SevenNet-0 (machine-learned potential) run on B2 CuPd (space group Pm-3m), +2.4% isotropic strain within the (001) plane (remark: without LO-TO splitting) finished: ω_max(Γ) = 193 cm⁻¹
DFT-r2SCAN run on LuPtSi (space group F-43m) finished: density = 10.86 g/cm3, E_coh = 5.86 eV/atom, Fermi-level density of states = 0.866 per eV per atom
DFT-PBE run on LiSr2AlSi2 (space group P-4m2) finished: mean atomic volume = 23.7 Å^3/atom
r2SCAN+D4 run on Ti2O3(C2O4) (space group P-1) finished: net spin moment = 0.00 μB per atom
PET-OMat-S (machine-learned potential) run on wurtzite AlN (space group P63mc) finished: lowest Γ-point phonon frequency excluding acoustic modes (imaginary reported as negative) = 231.0 cm⁻¹
r2SCAN+D4 run on As3PS6 (space group P1) finished: density = 3.07 g/cm3
DFT-r2SCAN run on ZrMoTc2 (space group Fm-3m) finished: phonon-limited resistivity at 300 K along the most conductive direction (r2SCAN) = 13.31 uOhm cm, resistivity anisotropy ρ_max/ρ_min (r2SCAN) = 1, electrical resistivity due to phonon scattering at 77 K, calculated with Ziman's formula and the r2SCAN functional = 1.58 uOhm cm, phonon-limited temperature coefficient of resistivity α (r2SCAN, 300 K) = 0.376 % per K, τ_Drude (300 K, r2SCAN) = 21.0 fs, ħω_p (r²SCAN) = 4.18 eV
r2SCAN, of the electrons alone, at long wavelengths run on W4Rb2O13 (space group P6) finished: refr. index = 2.105, optical anisotropy Δn = 0.028
r2SCAN+rVV10 run on ScKO2 (space group R-3m) finished: mean atomic volume = 13.5 Å^3/atom
DFT-PBEsol run on PtLi6Si2 (space group P3m1) finished: mean atomic volume = 13.4 Å^3/atom
DFT-PBE run on rhombohedral KNbO3 (space group R3m) (remark: doubtful) finished: hole conductivity effective mass (directional harmonic mean) = 1.624 m₀
DFT-PBEsol run on Ga2Cu3Ca (space group Cmmm) finished: mean atomic volume = 15.5 Å^3/atom
DFT-r2SCAN run on Rh2EuSb (space group Cmcm) finished: density = 10.02 g/cm3, energy above the convex hull of competing phases = 156 meV atom⁻¹, E_coh = 4.47 eV/atom, Fermi-level density of states = 0.92 per eV per atom
DFT-HSE06 run on Bi2CaO4 (space group I4/mmm) finished: calculated bandgap = 1.47 eV
DFT-PBEsol run on cubic dirubidium selenide, -2.25% isotropic strain within the (001) plane finished: lowest Γ-point phonon frequency excluding acoustic modes (imaginary reported as negative) = 77.95 cm⁻¹, isotropic average of the lattice thermal conductivity tensor at 300 K = 2.341 W/mK, basal-plane (⊥ c) lattice thermal conductivity at T = 300 K = 2.247 W/mK, c-axis κ_lat at 300 K = 2.529 W/mK, κ_l,avg (300 K, no isotope scattering) = 2.355 W/mK
r2SCAN+rVV10 run on Cd2CuI5 (space group P21/m) finished: energy above the convex hull of competing phases = 12 meV atom⁻¹
r2SCAN+rVV10 run on lithium metavanadate (space group R3c), gap: own, wavelength: 589, thickness: 500 finished: calculated optical absorption edge minus bandgap = 0.28 eV, index of refraction n for 589 nm light = 2.85, birefringence at 589 nm = 0.492
optB86b-vdW run on stannous chlorofluoride (space group Pnma) finished: heat of formation = -1.81 eV/atom
DFT-HSE06 run on AgRh(CO3)2 (space group P-3c1) finished: calculated bandgap = 3.85 eV
a learned potential, which relaxed it where DFT didn't run on IrLuS3 (space group Pnma) finished: relaxed volume (MLIP only) = 17.43 Å^3/atom, energy of formation from structural optimisation using only a machine-learning force field = -1.359 eV/atom, energy above hull after MLIP-only relaxation = 63 meV atom⁻¹
DFT-r2SCAN run on W2AlLiO8 (space group P2) finished: calculated E_g (direct) = 3.36 eV
HSE06 with spin-orbit coupling run on CdTl2As2Te5 (space group P3m1) finished: HSE06 single-axis weight of the spin polarisation at the bottom of the conduction band = 50 %, CB-edge spin splitting Δ_c from HSE06 = 24 meV, E_g (HSE06+SOC) = 0.36 eV, spin splitting at the top of the valence band with the HSE06 hybrid functional = 85 meV, HSE06 Rashba coefficient α_R at the CBM = 1.08 eV Å, HSE06-calculated overall uniaxial share of spin polarisation at the conduction band edge = 50 %
r2SCAN+D4 run on MoAlO4 (space group C2/m) finished: density = 5.29 g/cm3, energy above the convex hull of competing phases = -9 meV atom⁻¹
DFT-r2SCAN run on Ni6SiTe2 (space group I4mm) finished: density = 8.31 g/cm3, energy above the convex hull of competing phases = 54 meV atom⁻¹, E_coh = 4.38 eV/atom, Fermi-level density of states = 0.55 per eV per atom
PET-OMAD-S (machine-learned potential) run on luzonite-type InGa3P4 (space group P-43m) finished: aggregate compressional wave velocity V_P = 5.396 km s⁻¹, v_t (polycrystal) = 2.990 km s⁻¹, Debye temperature from elastic constants = 357.3 K
PW91 run on ZnCdSe2 (space group P3m1), under an applied pressure of 6 GPa finished: calculated E_g^dir = 0.979 eV [experiment: ZnCdSe2 (alloy, F-43m) at ambient pressure: band gap = 2.1 eV (experimental value quoted from Adachi's 2009 compilation)]
r2SCAN+rVV10 run on K2CsP (space group F-43m) finished: density = 2.95 g/cm3, energy above the convex hull of competing phases = 97 meV atom⁻¹, E_coh = 1.81 eV/atom
MACE-MPA-0 (machine-learned potential) run on indium monoiodide (space group P63/mmc) (remark: doubtful: it relaxed to a cell whose proportions differ from the given one's by over 8%) finished: mean atomic volume = 44.3 Å^3/atom [experiment: InI (Cmcm): volume = 37.20 Å³/atom (diffraction)]
r2SCAN+D4 run on Ge2TeSe (space group R3m) finished: density = 5.72 g/cm3, energy above the convex hull of competing phases = 46 meV atom⁻¹
DFT-r2SCAN run on RuSc3 (space group I-42m) finished: mean atomic volume = 20.7 Å^3/atom
GFN1-xTB (tight binding) run on GeSiC2 (space group R3m), +2.4% biaxial strain parallel to (0001), zero out-of-plane strain finished: hole conductivity effective mass (directional harmonic mean) = 0.439 m₀, strain energy per atom = 17.99 meV atom⁻¹, average in-plane stress (tensile positive) = 9.330 GPa
DFT-PBEsol run on KYGe4 (space group P-3m1) finished: 300 K nanowire resistivity for a square cross section 8 nm on a side = 77.1 uOhm cm